Computed values

Pt5AgAs (No. 123)
functional: r²SCAN
shear modulus: 55.6 GPa
Young's modulus: 153 GPa
Poisson ratio: 0.38
density: 17 g/cm³
hydrostatic bulk modulus: 206 GPa
universal anisotropy index: 0.67

NaSn2(AsO4)3 (No. 167)
functional: r²SCAN
shear modulus: 46.3 GPa
Young's modulus: 120 GPa
Poisson ratio: 0.30
density: 4.22 g/cm³
hydrostatic bulk modulus: 95.7 GPa
universal anisotropy index: 0.27

Ca2GaMoO6 (No. 14)
functional: r2SCAN+U
shear modulus: 86.6 GPa
Young's modulus: 224 GPa
Poisson ratio: 0.29
density: 5.01 g/cm³
hydrostatic bulk modulus: 179 GPa
universal anisotropy index: 0.12

AlVBO4 (No. 74)
functional: r²SCAN
shear modulus: 168 GPa
Young's modulus: 414 GPa

Zr2Mn3Ir (No. 166)
functional: r²SCAN
shear modulus: 90.0 GPa
Young's modulus: 219 GPa
Poisson ratio: 0.22
density: 9.14 g/cm³
hydrostatic bulk modulus: 128 GPa
universal anisotropy index: 0.22

AlTa2O6 (No. 136)
functional: r2SCAN+rVV10
shear modulus: 130 GPa
Young's modulus: 336 GPa

HfZr3N (No. 8)
functional: r²SCAN
shear modulus: 60.2 GPa
Young's modulus: 156 GPa
Poisson ratio: 0.30
density: 8.00 g/cm³
hydrostatic bulk modulus: 126 GPa
universal anisotropy index: 0.36

MgZnHfO4 (No. 74)
functional: r²SCAN
shear modulus: 76.7 GPa
Young's modulus: 198 GPa
Poisson ratio: 0.29
density: 6.78 g/cm³
hydrostatic bulk modulus: 154 GPa
universal anisotropy index: 0.53

Sr3NbO6 (No. 14)
functional: r²SCAN
shear modulus: 44.6 GPa
Young's modulus: 117 GPa
Poisson ratio: 0.31
density: 4.92 g/cm³
hydrostatic bulk modulus: 104 GPa
universal anisotropy index: 0.39

Gd2Ni8P (No. 38)
functional: r²SCAN
shear modulus: 67 GPa
Young's modulus: 175 GPa

Na2TaW5N8 (No. 156)
functional: r²SCAN
shear modulus: 154 GPa
Young's modulus: 383 GPa

Sr6PdPt (No. 38)
functional: r2SCAN+rVV10
shear modulus: 11.7 GPa
Young's modulus: 29.6 GPa
Poisson ratio: 0.27
density: 4.52 g/cm³
hydrostatic bulk modulus: 20.5 GPa
universal anisotropy index: 0.38

HfO2 (No. 61)
functional: r²SCAN
shear modulus: 107 GPa
Young's modulus: 277 GPa
Poisson ratio: 0.29
density: 10.1 g/cm³
hydrostatic bulk modulus: 220 GPa
universal anisotropy index: 0.37
lab value: bulk modulus = 220 GPa (at room temperature, by x-ray diffraction under pressure); HfO2 (P21/c): shear modulus = 109.2 GPa (powder, sonic resonance at room temperature); HfO2 (monoclinic, P21/c): Young's modulus = 240 GPa (298 K); HfO2 (phase not stated): Poisson's ratio = 0.25 (bulk value), density = 10.2 g/cm³

AsS2 (No. 5)
functional: r2SCAN+rVV10
shear modulus: 9.9 GPa
Young's modulus: 25.5 GPa
Poisson ratio: 0.29
density: 3.28 g/cm³
hydrostatic bulk modulus: 15.0 GPa
universal anisotropy index: 5.7

CsMgAsO4 (No. 148)
functional: r²SCAN
shear modulus: 25.9 GPa
Young's modulus: 66.2 GPa
Poisson ratio: 0.28
density: 4.20 g/cm³
hydrostatic bulk modulus: 45.6 GPa
universal anisotropy index: 1.3

NiFeSi2O6 (No. 15)
functional: r2SCAN+U
shear modulus: 61.8 GPa
Young's modulus: 156 GPa
Poisson ratio: 0.26
density: 4.25 g/cm³
hydrostatic bulk modulus: 88.6 GPa
universal anisotropy index: 1.8

Fe2Pd9In (No. 123)
functional: r²SCAN
shear modulus: 59.8 GPa
Young's modulus: 161 GPa
Poisson ratio: 0.35
density: 11 g/cm³
hydrostatic bulk modulus: 176 GPa
universal anisotropy index: 0.89

half-Heusler HoNiSb
functional: r²SCAN
shear modulus: 64.9 GPa
Young's modulus: 161 GPa
Poisson ratio: 0.24
density: 9.23 g/cm³
hydrostatic bulk modulus: 102 GPa
universal anisotropy index: 0.19

L12 PdPt3
functional: r²SCAN
shear modulus: 60.4 GPa
Young's modulus: 167 GPa
Poisson ratio: 0.38
density: 18.9 g/cm³
hydrostatic bulk modulus: 240 GPa
universal anisotropy index: 0.41

Sc2GeSe (No. 59)
functional: r²SCAN
shear modulus: 51.5 GPa
Young's modulus: 127 GPa
Poisson ratio: 0.23
density: 4.80 g/cm³
hydrostatic bulk modulus: 79.7 GPa
universal anisotropy index: 0.46

Sc5CoRh4 (No. 123)
functional: r²SCAN
shear modulus: 66.4 GPa
Young's modulus: 172 GPa
Poisson ratio: 0.29
density: 7.07 g/cm³
hydrostatic bulk modulus: 139 GPa
universal anisotropy index: 0.10

Cd2SiS4 (No. 121)
functional: r2SCAN+rVV10
shear modulus: 14.7 GPa
Young's modulus: 39.1 GPa
Poisson ratio: 0.33
density: 3.73 g/cm³
hydrostatic bulk modulus: 38.8 GPa
universal anisotropy index: 1.4

NaNd2Ir3O11 (No. 201)
functional: r²SCAN
shear modulus: 49 GPa
Young's modulus: 131 GPa

MgWPd6 (No. 123)
functional: r²SCAN
shear modulus: 92.0 GPa
Young's modulus: 238 GPa
Poisson ratio: 0.29
density: 11.8 g/cm³
hydrostatic bulk modulus: 190 GPa
universal anisotropy index: 0.55